Computed values

| Compound | Symmetry | Case | Method | Remark | Result | expt. |
|---|---|---|---|---|---|---|
| BaNi2Zn | R-3m | - | r²SCAN | - | density of states at the Fermi level 0.64 per eV per atom | - |
| Sr2AuGe2 | #12 | - | r²SCAN | - | computed bandgap 0.0 eV | - |
| Tl4Ga4SeSTe6 | Pm | - | GGA-PBEsol | - | E_f -0.2 eV per atom | - |
| LuPt2Cu3 | #160 | - | r²SCAN | - | mean Bader basin volume V_Bader of Lu 13.0 Å^3; mean Bader basin volume V_Bader of Pt 20.2 Å^3; mean Bader basin volume V_Bader of Cu 11.9 Å^3 | - |
| Ba3AlP3 | #64 | - | perturbation theory (r²SCAN) | - | ε_∞ (AMSET input) 7.7 | - |
| Na2PbUBr8 | P2/m | - | r²SCAN+U | - | DOS effective mass m_d* of the conduction band 8.6 mₑ; effective DOS N_c (T = 300 K) 6.3e+20 cm⁻³; energy of the next same-spin conduction band above the lowest conduction band 0.00 eV; energy of the opposite-spin conduction band minimum above the CBM 0.97 eV; effective mass of a hole (m*_h) 0.83 mₑ; DOS effective mass m*_DOS (holes) 2.1 mₑ | - |
| Ga5As4Sb | I-4 | - | evGW0@r²SCAN | - | computed max. energy gap near E_F 1.305 eV; computed energy separation between the highest filled and lowest empty states 1.305 eV | - |
| LaS (100)/NiS (11-20) stack | - | - | r²SCAN+rVV10 | - | work of separation 2.15 J m⁻²; shortest interatomic distance across the interface 2.76 Å; work function of the film minus that of the substrate -3.66 eV | - |
| CuSnOS | P4/nmm | - | r²SCAN+rVV10 | - | CIELAB lightness 41; redness (a*) -3; b* coordinate in CIELAB colour space -15; C* (CIELAB color) 15 | - |
| molybdenum triselenide | #1 | - | r²SCAN+rVV10 | - | E_f -0.5 eV per atom | - |
| AgZn4 | #139 | - | HSE06 | doubtful | electronic DOS in a window of about ±0.4 eV centered on the Fermi energy 0.218 states/eV per atom | - |
| Ti2Pd3Al | #65 | - | r²SCAN | - | mean Bader basin volume V_Bader of Ti 10.9 Å^3; mean Bader basin volume V_Bader of Pd 21.0 Å^3; mean Bader basin volume V_Bader of Al 6.1 Å^3 | - |
| wurtzite gallium(III) phosphide | #186 | -0.8% uniaxial strain along [11-20] | DD-RSH-CAM | - | computed smallest valence-to-conduction band gap at the same k-point 2.230 eV | GaP (wurtzite, P63mc): band gap = 2.13 eV (nanostructure, 4 K) |
| TiFePt2 | I4/mmm | - | r²SCAN | - | atomic volume 14 Å³/atom | - |
| half-Heusler ScNiSb | - | - | r²SCAN | - | density 6.67 g/cm^3; energy above the convex hull of competing phases -239 meV per atom; atomization energy per atom 4.73 eV per atom | - |
| Mo2PtS6 | #164 | on the lattice of Zr2PtS6 | HSE06 | - | computed bandgap 0.0 eV | - |